Calculated properties

SD-Li<sub>2</sub>PO<sub>2</sub>N by r²SCAN → ε(0) 6.3
monoclinic Cr<sub>2</sub>PdPt<sub>6</sub> in C2/m by r²SCAN → magnetic moment 0.00 Bohr magnetons per atom
cubic Cu<sub>2</sub>O in Fd-3m, p-type carriers by r2SCAN+SOC (remark: The undoped crystal's own electrons and holes change the coefficient by 10 μV/K or more up to 10¹⁸ per cm³ at 900 K, and the second set's often at heavier doping and lower temperature too. Those values hang on the gap, and on giving electrons and holes the same relaxation time. r2SCAN usually makes a gap too narrow. HSE06 gives these bands a gap of 2.55 eV) → maximum PF/τ at 300 K with a Seebeck coefficient of at least 100 μV/K in magnitude 11 ×10¹⁰ W/(m K² s)
monoclinic Sr<sub>3</sub>IrAu in C2/m by r²SCAN → largest sphere-integrated spin magnetisation 0.26 μ_B
tetragonal CaCu<sub>2</sub>SiSe<sub>4</sub> in I-42m, lattice fixed to that of CaCu<sub>2</sub>SiS<sub>4</sub> by GGA-PBEsol → lowest ω<sub>opt</sub>(Γ) (< 0 if imaginary) -67.71 1/cm, one-third of the trace of the high-frequency dielectric tensor 8.626, direction-averaged n(0) 2.937
Pd2PtAl in P4/mmm by DFT-LDA → average volume per atom 13.9 Å³ per atom
rhombohedral FrScS<sub>2</sub> in R-3m by r2SCAN+rVV10 → energy above the convex hull 0.0 meV/atom, mass density 5.24 g/cc, formation energy E<sub>f</sub> calculated with spin–orbit coupling (SOC) -1.955 eV per atom
alpha-GeTe in R3m by r2SCAN+rVV10 → average volume per atom 27.2 Å³ per atom; vs measured: GeTe (Fm-3m): volume 26.81 Å³/atom (diffraction)
amorphous Ti69Bi31 oxide by r2SCAN+rVV10 (remark: a learned potential made the glass) → k<sub>min</sub>(300 K) in the Cahill-Pohl model 0.88 W/(m K), high-temperature k<sub>min</sub> from the Cahill model 0.97 W/(m K), longitudinal sound velocity v<sub>l</sub> 4.61 km s⁻¹, shear wave speed 2.47 km s⁻¹
cubic InAl<sub>3</sub>P<sub>4</sub> in P-43m, carriers: holes by a model fitted to full electron-phonon transport (PBEsol, on bands fitted to HSE06's, with spin-orbit coupling) → optimal orientation-averaged p-type S²σ from a model fitted to full e-ph matrix elements 22 μW/(cm K²)
CaZr<sub>x</sub>Hf<sub>1−x</sub>O<sub>3</sub> (x = 0.5)–BaTi<sub>x</sub>Ge<sub>1−x</sub>O<sub>3</sub> (x = 0.25) heterointerface, (001) orientation, at the in-plane lattice constant of CaZr<sub>0.5</sub>Hf<sub>0.5</sub>O<sub>3</sub> by a dielectric-dependent hybrid+SOC → VBO (first layer relative to the second layer) -0.577 eV, calculated E<sub>g</sub>(first layer) 6.391 eV, calculated E<sub>g</sub>(second layer) 3.020 eV
tetragonal NiAg<sub>2</sub>In in I4/mmm by r²SCAN → heat of formation 0.07 eV per atom
Ba2PbUO6 in Fm-3m, holes by HSE06+SOC → Seebeck coefficient at 300 K and a carrier concentration of 1e+18 cm⁻³ 709 μV/K, Seebeck coefficient at 300 K and a carrier concentration of 1e+19 cm⁻³ 511 μV/K, Seebeck coefficient at 300 K and a carrier concentration of 1e+20 cm⁻³ 315 μV/K, Seebeck coefficient at 300 K and a carrier concentration of 1e+21 cm⁻³ 139 μV/K
trigonal WMoS<sub>4</sub> in P-3m1 by r2SCAN+rVV10 → average volume per atom 18.1 Å³ per atom
monoclinic VO<sub>2</sub>Te in C2/m by r2SCAN+U+rVV10 → V atomic magnetic moment μ(V) 0.92 μ_B, O atomic magnetic moment μ(O) -0.05 μ_B
orthorhombic BaFeTe<sub>3</sub> in Cmcm by r²SCAN → mass density 5.38 g/cc, formation energy ΔE<sub>cp</sub> relative to the most competing phases 72 meV/atom, cohesive energy 3.54 eV per atom, DOS at E<sub>F</sub> 0.24 per eV per atom
orthorhombic YNiIn in Pnma by r²SCAN → free-carrier plasma energy without interband screening 3.41 eV, minimum principal-axis bare plasma energy ħω_p,min 2.80 eV, lowest plasmon frequency 12.97 eV, −ε<sub>1</sub>/ε<sub>2</sub> at 633 nm 0.17, opaque-surface solar absorptance α<sub>sol</sub> 41 %, T<sub>vis</sub> of a 10 nm film 25 %
monoclinic NiGeSe<sub>3</sub> in C2/m by r2SCAN and r2SCAN+rVV10 → high-frequency dielectric constant 9.88, ionic dielectric constant 0.90, RI 3.14, birefringence δ 0.514, R (below E<sub>g</sub>) 0.268, high-frequency polarizability α<sub>∞</sub> 20.8 Å³ per formula unit
tetragonal CoNi<sub>3</sub> in P4/mmm by r²SCAN → bulk elastic modulus 222 GPa
rhombohedral Ga<sub>2</sub>AlCrO<sub>6</sub> in R3 by r2SCAN+U → calculated electronic band gap E<sub>g</sub> in the nonpolar reference state 3.73 eV
orthorhombic La<sub>2</sub>Al<sub>3</sub>Si<sub>4</sub> in Cmce by r²SCAN → average volume per atom 19.8 Å³ per atom
MoOCl2 in Immm by r2SCAN+rVV10 → calculated E<sub>gap</sub> 0.00 eV
(SnO<sub>2</sub>)<sub>0.655</sub>(In<sub>2</sub>O<sub>3</sub>)<sub>0.117</sub>(SiO<sub>2</sub>)<sub>0.175</sub>(Ga<sub>2</sub>O<sub>3</sub>)<sub>0.053</sub> glass by r2SCAN+rVV10 (remark: a learned potential made the glass) → dielectric constant (electronic part) 3.93, static dielectric constant ε<sub>0</sub> 13.7
KBiP₂S₆ in #4, mobile holes (h⁺) by r2SCAN+SOC → max. power factor/τ (T = 300 K) 5.6 ×10¹⁰ W/(m K² s), max. power factor/τ (T = 600 K) 8.7 ×10¹⁰ W/(m K² s), max. power factor/τ (T = 900 K) 10 ×10¹⁰ W/(m K² s)